First-principles data

Crystal  Symmetry  System  experimental value  Theory  Remark  Result
C14H8Cl2N2O2  P21/c  -  -  r2SCAN+rVV10  -  theoretical direct gap Eg^dir 2.12 eV
LiAgV2O4F4  P2/c  electrons  -  r2SCAN + SOC  The electrons are so heavy that they may hop rather than move in bands, which the calculation assumes  Seebeck coefficient α for a doping density of 1e+18/cm³ at 300 K -840 μV K⁻¹; Seebeck coefficient α for a doping density of 1e+19/cm³ at 300 K -642 μV K⁻¹; Seebeck coefficient α for a doping density of 1e+20/cm³ at 300 K -443 μV K⁻¹; Seebeck coefficient α for a doping density of 1e+21/cm³ at 300 K -242 μV K⁻¹
In2Al3P4As  R3m  -  -  HSE06 hybrid DFT  -  conduction-band effective mass 0.35 m0
fcc Au (100) on top of cubic SrSe (100)  -  -  -  r2SCAN+rVV10  -  minimum interfacial distance 2.68 angstrom; interfacial dipole 1.85 eV
MgBeGeSiAs4  I-4  in the MnBeGeSiAs4 lattice  -  r2SCAN meta-GGA  -  lowest zone-center optical phonon frequency (negative if imaginary) 93.05 cm-1
zirconium vanadium carbide (Zr3V3C)  Fd-3m  -  -  r2SCAN meta-GGA  -  volumetric mass density 6.26 g/cm^3; decomposition energy ΔEd (compound minus competing phases) 87 meV atom⁻¹; E_coh 5.76 eV atom⁻¹; N(EF) 0.82 per eV per atom
YPd4Cu3 intermetallic  P4/mmm  -  -  r2SCAN meta-GGA  -  imaginary dielectric function ε2 (interband only) at 0.5 eV 69; imaginary dielectric function ε2 (interband only) at 0.75 eV 34; imaginary dielectric function ε2 (interband only) at 1 eV 19; imaginary dielectric function ε2 (interband only) at 1.25 eV 15; imaginary dielectric function ε2 (interband only) at 1.5 eV 22; imaginary dielectric function ε2 (interband only) at 2 eV 26
Gd6PuO12  R-3  -  -  r2SCAN meta-GGA  -  ΔEf -3.58 eV atom⁻¹
SrPt3Ga2 intermetallic  P6/mmm  -  -  HSE06 hybrid DFT  -  K0 137 GPa
MnCo3Pt12 intermetallic  P4/mmm  -  -  r2SCAN meta-GGA  -  ⟨q_Bader⟩(Mn) 1.13 e; ⟨q_Bader⟩(Co) 0.79 e; ⟨q_Bader⟩(Pt) -0.29 e
rhombohedral S  -  pressurized to 0.5 GPa  S (R-3) at ambient pressure: volume = 23.56 Å³/atom (183 K, diffraction)  SevenNet-l3i5+D3(BJ) (machine-learned potential)  doubtful: it relaxed to a cell whose proportions differ from the given one's by over 8%  V/N 21.0 Å3/atom
BiMgTeO6  P-31c  -  -  r2SCAN + SOC  The undoped crystal's own electrons and holes change the coefficient by 10 μV/K or more up to 10²¹ per cm³ at 300 K, up to 10²¹ at 600 K and up to 10²¹ at 900 K, and the second set's often at heavier doping and lower temperature too. Those values hang on the overlap, and on giving electrons and holes the same relaxation time. r2SCAN can close a real gap. HSE06 gives these bands no gap  300 K thermoelectric power (TEP) without doping 3 μV K⁻¹; 600 K thermoelectric power (TEP) without doping 6 μV K⁻¹; 900 K thermoelectric power (TEP) without doping 11 μV K⁻¹
CaW2O7  P21/c  no spin  -  r2SCAN meta-GGA  -  theoretical direct gap Eg^dir 3.48 eV
Ti6IrPt5 intermetallic  C2/m  -  -  r2SCAN meta-GGA  -  g(EF) 0.58 per eV per atom
CoSn intermetallic  Pnma  -  CoSn (P6/mmm): formation enthalpy = -7 kcal/mol (298 K)  r2SCAN meta-GGA  -  distance to the convex hull 147 meV atom⁻¹; E_coh 3.85 eV atom⁻¹; volumetric mass density 8.70 g/cm^3; ΔEf with SOC 0.148 eV atom⁻¹
KHfPS5  C2/m  -  -  r2SCAN+rVV10  -  average QTAIM atomic volume of K 22.8 Å^3; average QTAIM atomic volume of Hf 12.4 Å^3; average QTAIM atomic volume of P 10.2 Å^3; average QTAIM atomic volume of S 32.0 Å^3
BaAs2S4  P21/c  -  -  r2SCAN+rVV10  -  nearest-neighbour bond length d(As–S) 2.21 angstrom; nearest-neighbour bond length d(Ba–S) 3.10 angstrom
Sc2ZrRh3  Cmmm  -  -  r2SCAN meta-GGA  -  K0 153 GPa
KNa2O(OH)  I4mm  C_O defect, Wyckoff position 2a at (0, 0, 0.36), chemical potentials most favourable to the defect  -  r2SCAN with HSE06 band edges  -  defect formation energy of the +2 charge state for EF at the valence band edge 0.33 eV; defect formation energy of the +1 charge state for EF at the valence band edge 1.49 eV; defect formation energy of the 0 charge state for EF at the valence band edge 4.73 eV; defect formation energy of the -1 charge state for EF at the valence band edge 7.41 eV; defect formation energy of the -2 charge state for EF at the valence band edge 11.35 eV
CsYSe3O8  P-1  -  -  r2SCAN meta-GGA  -  distance to the convex hull 0.0 meV atom⁻¹; E_coh 4.35 eV atom⁻¹; volumetric mass density 4.34 g/cm^3
Fr3BAs2  C2/c  -  -  r2SCAN+rVV10  -  distance to the convex hull 0.0 meV atom⁻¹; volumetric mass density 5.70 g/cm^3; ΔEf with SOC -0.490 eV atom⁻¹
Cu2SnTe3  Imm2  -  -  r2SCAN+rVV10  -  solar energy absorption of an opaque layer 63 %; light transmittance τv of a 10 nm layer 43 %; width of the hyperbolic region 0.00 eV; average imaginary part of the interband relative permittivity (800–2500 nm) 11
thallium calcium protactinium selenide (Tl3Ca2PaSe6)  C2/m  -  -  r2SCAN + SOC  -  SOC-induced valence-band spin splitting 0.00 meV; coefficient α of the SOC-induced valence-band spin splitting 0.00 eV Å; CB spin splitting 0.00 meV; k-linear conduction-band spin-splitting coefficient 0.00 eV Å
Na4TeO5  P-1  -  -  r2SCAN meta-GGA  -  C44 43.7 GPa; C55 43.2 GPa; C66 35.1 GPa; C14 0.9 GPa; C15 -3.2 GPa; C16 -1.6 GPa
Pd3Ni13  P-6m2  at 5 GPa  -  GGA-PBEsol  -  volume change -2.133 %
iron tin germanide (Fe3SnGe2)  P6/mmm  -  -  r2SCAN meta-GGA  -  average imaginary part of the interband relative permittivity (800–2500 nm) 41
Cu(111) on Ta2Si(112) (CuAl2 structure)  -  -  -  r2SCAN+rVV10  -  ideal work of separation (W_sep) 3.65 J/m²; work of adhesion Wad (at most 2γ_metal) 3.65 J/m²; Young–Dupré contact angle 14 degrees; interfacial separation 1.90 angstrom
Ca3(BH4)3(BO3)  Cmc21  -  -  r2SCAN meta-GGA  -  highest linear electro-optical (Pockels) coefficient 0.67 pm/V; (n³r)_max 3.28 pm/V; maximum electro-optic figure of merit n³r/ε (ε along the field) 0.46 pm/V
ZrSnF6  C2/m  no spin  ZrSnF6 (phase not stated): density = 4.21 g/cm³ (298 K)  r2SCAN+rVV10  -  volumetric mass density 5.06 g/cm^3; E_coh 5.32 eV atom⁻¹
Sr2In3Sn3 intermetallic  Pmmm  -  -  r2SCAN meta-GGA  -  imaginary dielectric function ε2 (interband only) at 0.5 eV 114; imaginary dielectric function ε2 (interband only) at 0.75 eV 56; imaginary dielectric function ε2 (interband only) at 1 eV 35; imaginary dielectric function ε2 (interband only) at 1.25 eV 29; imaginary dielectric function ε2 (interband only) at 1.5 eV 23; imaginary dielectric function ε2 (interband only) at 2 eV 15
Pb2(C2O4)Cl2  C2/m  -  -  r2SCAN meta-GGA  -  electron polaron coupling constant α 9.02; Fröhlich coupling constant α for holes 6.94; average longitudinal optical (LO) phonon energy 27 meV
Ir2Rh2Cu intermetallic  Cm  pressurized to 20 GPa  -  HSE06 hybrid DFT  -  V/N 12.6 Å3/atom